Calculations on dicobalt silicide (Pnma, #62) with DFT-r2SCAN yield a pressure coefficient of the highest-frequency mode of 3.1 cm-1/GPa, a mode Grüneisen parameter γ of the highest optical phonon of 1.67, a minimum mode Grüneisen parameter γ_min (ω ≥ 50 cm-1) of 1.2 and a bulk modulus (K) of 232 GPa.
Calculations on Sm3Li4Ge4 (Immm, #71) with DFT-r2SCAN yield a pressure coefficient of the highest-frequency mode of 8.0 cm-1/GPa, a mode Grüneisen parameter γ of the highest optical phonon of 1.10, a minimum mode Grüneisen parameter γ_min (ω ≥ 50 cm-1) of 1.0 and a bulk modulus (K) of 63 GPa.
With r²SCAN+rVV10, we obtain for SnCdAg2Se2S2 (Fmm2, #42) a pressure coefficient of the highest-frequency mode of 7.1 cm-1/GPa, a mode Grüneisen parameter γ of the highest optical phonon of 1.24, a minimum mode Grüneisen parameter γ_min (ω ≥ 50 cm-1) of -1.0 and a bulk modulus (K) of 57 GPa.
With DFT-r2SCAN, we obtain for cristobalite-type boron arsenate a pressure coefficient of the highest-frequency mode of -0.4 cm-1/GPa, a mode Grüneisen parameter γ of the highest optical phonon of -0.02, a minimum mode Grüneisen parameter γ_min (ω ≥ 50 cm-1) of -0.02 and a bulk modulus (K) of 55 GPa. When it is measured, the bulk modulus is 49 GPa (powder, high-pressure X-ray diffraction).
With DFT-r2SCAN, we obtain for V6Si5 (Ibam, #72) a pressure coefficient of the highest-frequency mode of 4.0 cm-1/GPa, a mode Grüneisen parameter γ of the highest optical phonon of 1.41, a minimum mode Grüneisen parameter γ_min (ω ≥ 50 cm-1) of -0.1 and a bulk modulus (K) of 179 GPa.
With DFT-r2SCAN, we obtain for platinum tetrafluoride (Fdd2, #43) a pressure coefficient of the highest-frequency mode of 0.0 cm-1/GPa, a mode Grüneisen parameter γ of the highest optical phonon of 0.00, a minimum mode Grüneisen parameter γ_min (ω ≥ 50 cm-1) of 0.0 and a bulk modulus (K) of 36 GPa.
With DFT-r2SCAN, we obtain for Cu2Ca3SrO6 (Cm, #8) a pressure coefficient of the highest-frequency mode of 8.4 cm-1/GPa, a mode Grüneisen parameter γ of the highest optical phonon of 1.55, a minimum mode Grüneisen parameter γ_min (ω ≥ 50 cm-1) of 0.1 and a bulk modulus (K) of 116 GPa.
Calculations on AlGaO3 (R32, #155) with DFT-r2SCAN yield a pressure coefficient of the highest-frequency mode of 4.2 cm-1/GPa, a mode Grüneisen parameter γ of the highest optical phonon of 1.42, a minimum mode Grüneisen parameter γ_min (ω ≥ 50 cm-1) of 0.86 and a bulk modulus (K) of 246 GPa.
With DFT-r2SCAN, we obtain for CuSrSF (P4/nmm, #129) a pressure coefficient of the highest-frequency mode of 5.7 cm-1/GPa, a mode Grüneisen parameter γ of the highest optical phonon of 1.29, a minimum mode Grüneisen parameter γ_min (ω ≥ 50 cm-1) of 1.15 and a bulk modulus (K) of 74 GPa.
Calculations on rutile tantalum dioxide (P42/mnm, #136) with DFT-r2SCAN yield a pressure coefficient of the highest-frequency mode of 6.3 cm-1/GPa, a mode Grüneisen parameter γ of the highest optical phonon of 2.42, a minimum mode Grüneisen parameter γ_min (ω ≥ 50 cm-1) of -10.9 and a bulk modulus (K) of 279 GPa.
With DFT-r2SCAN, we obtain for In2SiO5 (Pnnm, #58) a pressure coefficient of the highest-frequency mode of 5.9 cm-1/GPa, a mode Grüneisen parameter γ of the highest optical phonon of 0.64, a minimum mode Grüneisen parameter γ_min (ω ≥ 50 cm-1) of -2.2 and a bulk modulus (K) of 109 GPa.
Calculations on Li9NS3 (Pm-3m, #221) with DFT-r2SCAN yield a pressure coefficient of the highest-frequency mode of 10.5 cm-1/GPa, a mode Grüneisen parameter γ of the highest optical phonon of 0.89, a minimum mode Grüneisen parameter γ_min (ω ≥ 50 cm-1) of 0.7 and a bulk modulus (K) of 50 GPa.